Within r²SCAN+rVV10, Cu(111) covered by Hf5Te4(100), fit 4 is found to have a work of separation of 1.18 J/m², a shortest distance across of 2.48 Å and a contact potential of -1.48 eV.
AgNi4S8 (space group F-43m, cubic) was studied in HSE06 hybrid DFT, where its sizes of the largest moments within atomic spheres (Ni) equals 0.65 μB and its sizes of the largest moments within atomic spheres (S) equals 0.18 μB.
LiPbUS4 (space group Imma, orthorhombic) was studied in r2SCAN meta-GGA, where its distance to the next valence band of its spin equals 0.00 eV.
Within r2SCAN meta-GGA, YRhSn (space group Pnma) is found to have a mean interband ε2 from 800 to 2500 nm of 32.
BiNbO4 (space group Cmc21) (+1% uniaxial strain along [010]) was studied in r2SCAN meta-GGA, where its theoretical smallest direct gap equals 3.141 eV. In experiments on unstrained BiNbO4 (P-1), the band gap is 3.36 eV (powder, diffuse reflectance).
Zn3PtGa4 (space group P4/mmm, tetragonal) was studied in optB88-vdW, where its density of states within about 0.2 eV of the Fermi level equals 0.367 states/eV per atom.
SrAuIn (space group Pnma, orthorhombic) was studied in r2SCAN meta-GGA, where its percent change of axes for 1 percent of volume (a) equals 0.41, its percent change of axes for 1 percent of volume (b) equals 0.31 and its percent change of axes for 1 percent of volume (c) equals 0.28.
ScMgRh5P2 (space group P4/mmm, tetragonal) was studied in r2SCAN meta-GGA, where its mean Bader charge (Sc) equals 1.74 e, its mean Bader charge (Mg) equals 1.62 e, its mean Bader charge (Rh) equals -0.59 e and its mean Bader charge (P) equals -0.21 e.
Within r2SCAN meta-GGA, ZrNiAl4 (space group Cmcm) is found to have a states at the Fermi level of 0.30 per eV per atom.
Within LDA (VWN), TaTe2 (space group Fmm2, orthorhombic) is found to have a density of states within about 0.2 eV of the Fermi level of 0.911 states/eV per atom and a mean Fermi velocity of 2.664 10⁵ m/s.
Within r2SCAN meta-GGA, the C interstitial in Hf2Se (space group P6_3/mmc, hexagonal) is found to have a binding energy of one added C atom of 1.99 eV, a volume that one added C atom takes up of 3.7 Å³ and a change of the cell's net moment with one C atom added of 0.00 μB.
MoCoCu2 (space group P4/mmm, tetragonal) was studied in DFT (PBEsol), where its density of states within about 0.2 eV of the Fermi level equals 1.398 states/eV per atom, its mean Fermi velocity equals 2.584 10⁵ m/s, its spin polarisation near the Fermi level equals 6.74 % and its largest spin moment on one atom equals 0.337 μB.
Within r²SCAN+rVV10, NpH3CPO5 (space group P-1, triclinic) is found to have a net moment of 0.00 μB per atom.
Within rVV10, a sheet of NbMoS2Se2 (space group C2/m) (1 layer) is found to have an energy of formation of -0.78 eV per atom.
Pr3Co3Ga (space group Cmcm, orthorhombic) was studied in DFT (PBEsol), where its density equals 8.04 g/cm³, its energy above competing phases equals 28 meV/atom and its states at Fermi level equals 1.05 per eV per atom.
Hf2NiAu3 (space group P4mm) was studied in r2SCAN meta-GGA, where its resistivity times mean free path along worst axis equals 202 ×10⁻¹⁶ Ω m².
Within r2SCAN meta-GGA, RbLi4Ag3F12 (space group Im-3, cubic) is found to have a magnetisation of 0.10 T and a spin polarisation at Fermi level of 100 %.
Within r2SCAN meta-GGA, ScFe2Ga (space group Pmma, orthorhombic) is found to have a reflectance (450 nm) of 51 %, a reflectance (550 nm) of 53 %, a reflectance (633 nm) of 55 % and a reflectance (650 nm) of 56 %.
Within r²SCAN+rVV10 shifted to the HSE06 gap, C11H18O3S2 (space group P21) is found to have a refractive index at long wavelengths of 1.68, an electronic permittivity of 2.81, a refractive index at 589 nm of 1.69, a birefringence at long wavelengths of 0.035, a birefringence at 589 nm of 0.036 and a Abbe number of 52.
A neutral Ni-on-Ti antisite in Ti2Ni3Cu (space group P-3m1) (36-atom cell, from the pure elements) was studied in DFT-LDA (remark: doubtful: it includes the strain energy of another functional's geometry), where its defect formation energy equals 0.46 eV.
Within r2SCAN meta-GGA, MoRu3Ga2 (space group P4/mmm) is found to have an electrons per atom (filled shells, Mo 4d) of 5.0, a band centre from the Fermi level (filled shells, Mo 4d) of -3.33 eV, an electrons per atom (filled shells, Ru 4d) of 7.4, a band centre from the Fermi level (filled shells, Ru 4d) of -2.61 eV, an electrons per atom (filled shells, Ga 4s) of 1.0 and a band centre from the Fermi level (filled shells, Ga 4s) of -7.64 eV.
Within derived from the RPA on a second structure type (on r²SCAN's orbitals), wurtzite MgTe (space group P6_3mc, hexagonal) is found to have an absolute RPA energy difference from the rock-salt form of 50 meV per atom.
A 2D sheet of LuH2Br (space group R-3m, rhombohedral) (1L) was studied in HSE06+D3, where its theoretical band gap equals 2.46 eV.
Within r²SCAN+U, scheelite-type YCrO4 is found to have an energy above hull of 10 meV/atom and a density of 4.83 g/cm³.